According to r2SCAN, LiSrAs in No. 62 has a high-frequency dielectric constant of 7.64.
According to r2SCAN, 2H delafossite copper(I) aluminate has a high-frequency dielectric constant of 5.25, a min. optical phonon freq. (Γ point) of 77 cm^-1, a highest Γ-point phonon frequency including LO–TO splitting of 881 cm^-1 and a mean wavenumber of the polar vibrational modes of 412 cm^-1. When CuAlO2 (R-3m) is measured, the electronic permittivity is 3.6 (single crystal, along c, refractive index from interference fringes).
At the r2SCAN level, TlCuHfS$_{3}$ in No. 63 shows a high-frequency dielectric constant of 9.01.
At the r2SCAN level, NaAsF6 in Fm-3m shows a high-frequency dielectric constant of 1.70, a min. optical phonon freq. (Γ point) of -39 cm^-1 and a highest Γ-point phonon frequency including LO–TO splitting of 748 cm^-1.
According to r2SCAN, RbLiSnO$_{2}$ in No. 12 has a high-frequency dielectric constant of 3.64, a min. optical phonon freq. (Γ point) of 41 cm^-1, a highest Γ-point phonon frequency including LO–TO splitting of 706 cm^-1 and an in-plane optical anisotropy Δn of 0.228.
At the r2SCAN level, PoTe$_{2}$O$_{6}$ in No. 14 shows a high-frequency dielectric constant of 6.27.